DFT results

compound & symmetry & case & theory & remark & result & measured \\
\hline
Ti2InC & P63/mmc & electrons & r2SCAN with spin–orbit coupling & The undoped crystal's own electrons and holes change the coefficient by 10 μV/K or more up to 10²¹ per cm³ at 300 K, up to 10²¹ at 600 K and up to 10²¹ at 900 K, and the second set's often at heavier doping and lower temperature too. Those values, of which some even have their sign reversed, hang on the overlap, and on giving electrons and holes the same relaxation time. r2SCAN can close a real gap. HSE06 gives these bands no gap & Seebeck coefficient at 300 K (doping 1e+18 per cm³) 7 μV/K; Seebeck coefficient at 300 K (doping 1e+19 per cm³) 7 μV/K; Seebeck coefficient at 300 K (doping 1e+20 per cm³) 7 μV/K; Seebeck coefficient at 300 K (doping 1e+21 per cm³) 6 μV/K & - \\
Cu$_{2}$InGaTe$_{4}$ & I-4 & calculated at 300 K & r2SCAN+rVV10 & - & median free path (heat carriers) 160 nm; median speed (heat carriers) 1.9 km/s; median lifetime (heat carriers) 77 ps & - \\
pirquitasite (Ag$_{2}$ZnSnS$_{4}$) & I-4 & vacant Ag site, Wyckoff position 2c at (0, 0.5, 0.25), growth conditions giving the defect its lowest formation energy & r2SCAN with HSE06 band edges & - & formation energy with Fermi level at valence band top (charge +1) 1.30 eV; formation energy with Fermi level at valence band top (charge 0) 1.26 eV; formation energy with Fermi level at valence band top (charge -1) 1.34 eV & - \\
Ir$_{3}$In$_{3}$Ge$_{4}$ & Im-3m & - & r²SCAN & - & ratio of the second-greatest to the greatest of the three principal plasma energies 1; share of sunlight that a flat surface absorbs 48 %; transmittance of daylight through a film 10 nm thick 38 %; plasmonic quality −ε1/ε2 at 633 nm 0.00; reflectance at 633 nm 40 %; contrast of the reflectance between polarisations at 633 nm 0 points & - \\
CaSiN & P-3m1 & - & r²SCAN & - & density 2.66 g/cm³; energy above competing phases 237 meV/atom; cohesive energy 4.78 eV/atom & - \\
Ba3ZnNb2O9 & P-3m1 & - & r²SCAN & - & electron Frohlich coupling 2.83; electron polaron binding 204 meV; hole Frohlich coupling 3.54; hole polaron binding 258 meV; mean longitudinal polar phonon 69 meV & - \\
RuAsP & Pmn2$_{1}$ & electrons as charge carriers & r2SCAN with spin–orbit coupling & The undoped crystal's own electrons and holes change the coefficient by 10 μV/K or more up to 10¹⁹ per cm³ at 600 K and up to 10²⁰ at 900 K, and the second set's often at heavier doping and lower temperature too. Those values hang on the gap, and on giving electrons and holes the same relaxation time. r2SCAN usually makes a gap too narrow. HSE06 gives these bands a gap of 0.95 eV & Seebeck coefficient at 600 K (doping 1e+18 per cm³) -215 μV/K; Seebeck coefficient at 600 K (doping 1e+19 per cm³) -406 μV/K; Seebeck coefficient at 600 K (doping 1e+20 per cm³) -232 μV/K; Seebeck coefficient at 600 K (doping 1e+21 per cm³) -86 μV/K & - \\
NaCrGe$_{2}$Cl$_{8}$ & P-1 & - & HSE06 & - & calculated band gap 2.99 eV & - \\
MgRh$_{4}$Al$_{3}$ & I4/mmm & - & PET-MAD-S 1.6 (machine-learned potential) & - & formation energy -1.05 eV/atom & - \\
LiGaBr$_{4}$ (1 0 0) surface & P2$_{1}$/c & - & r2SCAN+rVV10 & - & surface energy 0.17 J/m2 & - \\
Ru$_{2}$B$_{3}$(10-12)/ScAlN$_{2}$(010) [wurtzite (10-10)] & - & - & r2SCAN+rVV10 & this method failed a lab check: work of separation & work of separation 2.86 J/m² & - \\
FeB-type TiSi & - & - & BEEF-vdW, with its ensemble's spread & - & formation energy -0.75 eV/atom & formation enthalpy -143 kJ/mol (mass spectrometry) \\
Pt5Cd & C2/m & - & rVV10 & doubtful: it includes the strain energy of another functional's geometry & formation energy -0.08 eV/atom & - \\
wurtzite InN & P63mc & - & r²SCAN & - & mean linear thermal expansion (200 K) 2.5 ppm/K; mean linear thermal expansion (300 K) 3.9 ppm/K; mean linear thermal expansion (400 K) 4.6 ppm/K; mean linear thermal expansion (500 K) 5.0 ppm/K; mean linear thermal expansion (700 K) 5.4 ppm/K; mean linear thermal expansion (1000 K) 5.6 ppm/K & linear thermal expansion coefficient 3.8 10⁻⁶/K (wurtzite, 298 K) \\
PdInSn & F-43m & - & MS-B86bl & - & formation energy -0.47 eV/atom & - \\
tetragonal Pt$_{2}$Si & - & - & r²SCAN & - & shear modulus 75.2 GPa; Young's modulus 203 GPa; Poisson ratio 0.35; density 15 g/cm³; hydrostatic bulk modulus 226 GPa; universal anisotropy index 1.1 & density 16.268 g/cm³ (X-ray) \\
monoclinic Br$_{8}$Pb$_{2}$RbU & P2/m & - & HSE06 & - & sizes of the largest moments within atomic spheres (U) 2.78 μB & - \\
Ir$_{6}$GaAl$_{5}$ & Cmmm & cell parameters taken from Co$_{6}$GaAl$_{5}$ & r²SCAN & - & density of states within about 0.4 eV of the Fermi level 0.206 states/eV per atom & - \\
ZnIn$_{2}$Se$_{2}$S$_{2}$ & P1 & substitutional Mg on the In site, position 1a, x/a = 0.5, y/b = 0.49, z/c = 0.0 & r2SCAN+rVV10 with HSE06 band edges & further charges may be stable & zero phonon line (electron capture at charge 0) 1.73 eV; relaxation energy (electron capture at charge 0) 0.48 eV; mean phonon energy (electron capture at charge 0) 21 meV; lower bound on the Huang Rhys factor (electron capture at charge 0) 22.3; classical barrier to nonradiative capture (electron capture at charge 0) 0.81 eV; emission peak if radiative (electron capture at charge 0) 1.25 eV & - \\
Ta(110) bonded to HfO$_{2}$(101) (tetragonal zirconia structure) & - & - & r2SCAN+rVV10 & this method failed a lab check: a work of adhesion's change between two substrates & work of separation 2.31 J/m²; work of adhesion (at most twice the metal's surface energy) 2.31 J/m²; contact angle 101 degrees & - \\
tetradymite-type Sb$_{2}$Te$_{2}$Se & - & - & r2SCAN+rVV10 & - & shear modulus 19.9 GPa; Young's modulus 49.3 GPa; Poisson ratio 0.24; density 6.18 g/cm³; hydrostatic bulk modulus 28.0 GPa; universal anisotropy index 1.7 & bulk modulus 44 GPa (powder, high-pressure X-ray diffraction) \\
Y$_{2}$Ni$_{2}$Sb & P4/mbm & - & r²SCAN & - & shear modulus 37.0 GPa; Young's modulus 97.9 GPa; Poisson ratio 0.32; density 6.99 g/cm³; hydrostatic bulk modulus 92.0 GPa; universal anisotropy index 0.13 & - \\
CaRhPtGa$_{2}$ & I-4m2 & - & r²SCAN & - & field gradient Vzz (Ga) -0.33 ×10²¹ V/m²; quadrupole coupling size (Ga) 1.36 MHz; highest NQR line (Ga) 0.681 MHz & - \\
Ti3Au & P4/mmm & +1% biaxial strain in the (001) plane & GGA-PBEsol & without LO-TO splitting & highest zone-center phonon frequency 289 cm-1 & - \\